Simulation summary

coffinite (USiO4); r2SCAN+U; formation energy -3.41 eV per atom [measured: formation enthalpy -1970 kJ/mol (powder, 298 K, oxide melt solution calorimetry)]
Mg2Pd3Cu (P-3m1); DFT-r2SCAN; width of hyperbolic range 0.00 eV; mean interband ε2 from 800 to 2500 nm 37